First-principles data

According to r2SCAN meta-GGA, InPd4Ca5 (space group P4/mmm, tetragonal) has a Ca 3d partial density of states at the Fermi level per eV per Ca atom of 0.31, a Pd 4d partial density of states at the Fermi level per eV per Pd atom of 0.11, an In 5s partial density of states at the Fermi level per eV per In atom of 0.057 and an In 5p partial density of states at the Fermi level per eV per In atom of 0.92.
According to r²SCAN+rVV10, C14H16CuN4O5 (space group P-1, triclinic) has a number of 2p electrons per nitrogen atom in filled states of 3.7, an occupied N 2p band center relative to the valence band maximum of -4.58 eV, a number of 1s electrons per hydrogen atom in filled states of 0.6, an occupied H 1s band center relative to the valence band maximum of -6.06 eV, a number of 3d electrons per copper atom in filled states of 9.2 and an occupied Cu 3d band center relative to the valence band maximum of -2.30 eV.
At the r2SCAN meta-GGA level, GaRu5Sc2B2 (space group P4/mbm, tetragonal) shows an electronic density of states at the Fermi level N(EF) of 0.77 per eV per atom.
At the r²SCAN+rVV10 with HSE06 band edges level, a nickel-for-magnesium substitution (NiMg) in HgMg3Te4 (space group P-43m, cubic) shows a number of unpaired electrons per defect of charge +1 of 3, a number of unpaired electrons per defect of charge 0 of 2 and a number of unpaired electrons per defect of charge -1 of 1.
According to PET-OMat-S (machine-learned potential), PdPt2Pb2 (space group R-3m) has a V/N of 21.7 Å^3/atom.
In experiments on unstrained CaAl2S4 (Fddd), the band gap is 4.63 eV (single crystal, 300 K, optical energy gap). At the mTASK level, CaAl2S4 (space group I422) (on the lattice of SrAl2S4) shows a computed energy gap of 5.64 eV.
At the r2SCAN meta-GGA level, HgCsF4 (space group C2/c, monoclinic) shows a Hg spin moment magnitude (with SOC) of 0.33 μB and a F spin moment magnitude (with SOC) of 0.16 μB.
According to r²SCAN shifted to the HSE06 gap, PdZn3Rb2F12 (space group R-3m, rhombohedral) has a computed excess of the optical onset over the energy gap of 0.14 eV, a photon energy hν at the 10 per micron onset of direct absorption of 3.72 eV, an absorption coefficient at 589 nm from direct transitions of 0.00 per μm and an ideal solar cell efficiency for a 0.5 μm thick absorber with direct absorption only of 6.9 %.
According to r²SCAN+rVV10, U2La2Se9 (space group Pmma, orthorhombic) has an imaginary part of the dielectric constant due to interband transitions at 0.5 eV of 16, an imaginary part of the dielectric constant due to interband transitions at 0.75 eV of 16, an imaginary part of the dielectric constant due to interband transitions at 1 eV of 11, an imaginary part of the dielectric constant due to interband transitions at 1.25 eV of 8.4, an imaginary part of the dielectric constant due to interband transitions at 1.5 eV of 6.4 and an imaginary part of the dielectric constant due to interband transitions at 2 eV of 5.1.
According to rev-vdW-DF2, the (100) surface plane of BiCa4Te2Br (space group I4/mmm, tetragonal) (12.5 Å film) has an E_vac − E_VBM of 4.41 eV.
At the PET-OMAD-S (machine-learned potential) level, SnPbSSe (space group Pmm2, orthorhombic) shows a Voigt–Reuss–Hill shear modulus of 19.28 GPa, a polycrystalline Young's modulus (Hill) of 50.14 GPa, a Hill-averaged Poisson ratio of 0.300, a longitudinal wave speed cL in a polycrystal of 3.142 km s⁻¹, a transverse acoustic velocity vT in polycrystalline form of 1.679 km s⁻¹ and an elastic-constant Debye temperature TD of 187.2 K.
At the HSE06 + SOC level, electrons in 1T-SnSe2 (space group P-3m1) shows a maximum PF/τ at 300 K of 17 ×10¹⁰ W/(m K² s), a maximum PF/τ at 600 K of 43 ×10¹⁰ W/(m K² s) and a maximum PF/τ at 900 K of 69 ×10¹⁰ W/(m K² s).